DFT results

[DFT-r2SCAN] cubic In1 N1 (F-43m, #216): volume = 16 Å³ per atom; vs lab value: In1 N1 (P63mc): volume 15.39 Å³/atom (diffraction)
[BEEF-vdW] Ir4CoAl5 (P4/mmm), (110) surface, 6.3 Å film (remark: doubtful: it includes the strain energy of another functional's geometry): surface energy = 2.1 J/m²
[r2SCAN + SOC] MoAlB MAB phase (Cmcm, #63), n-type carriers (remark: The undoped crystal's own electrons and holes change the coefficient by 10 μV/K or more up to 10²¹ per cm³ at 300 K, up to 10²¹ at 600 K and up to 10²¹ at 900 K, and the second set's often at heavier doping and lower temperature too. Those values hang on the overlap, and on giving electrons and holes the same relaxation time. r2SCAN can close a real gap. HSE06 gives these bands no gap): highest power factor over relaxation time (300 K) = 2.9 ×10¹⁰ W/(m K² s), highest power factor over relaxation time (600 K) = 6.6 ×10¹⁰ W/(m K² s), highest power factor over relaxation time (900 K) = 8.0 ×10¹⁰ W/(m K² s)
[PBEsol+DMFT at 600 K with a fixed double counting] orthorhombic In1 Mn6 Mo2 Ti2 W1 (Immm, #71), double counting: fixed, bands: pbesol, kelvin: 600: magnetic ions' share of the states at the poorer edge of the gap by DMFT, taken as 0 if there is no gap or a wide band sets it = 0.00 %
[r2SCAN+rVV10] hexagonal As1 K1 Zn1 (P6_3/mmc, #194), temperature: 300 K: median free path (heat carriers) = 27 nm, median speed (heat carriers) = 2.6 km/s, median lifetime (heat carriers) = 9.5 ps
[DFT-r2SCAN] tetragonal Be1 Pa2 Pt4 Si3 (P-4m2, #115): electrons per atom (filled shells, Si 3p) = 2.7, band centre from the Fermi level (filled shells, Si 3p) = -4.36 eV
[DFT-r2SCAN] SmRu2Si2 (I4/mmm): shear modulus = 88.0 GPa, Young's modulus = 221 GPa, Poisson ratio = 0.26, density = 8.01 g/cm³, hydrostatic bulk modulus = 149 GPa, universal anisotropy index = 0.23
[HSE12s] Al5PAs2Sb2 (Imm2): lowest optical phonon at the zone centre (negative if imaginary) = 61.07 cm⁻¹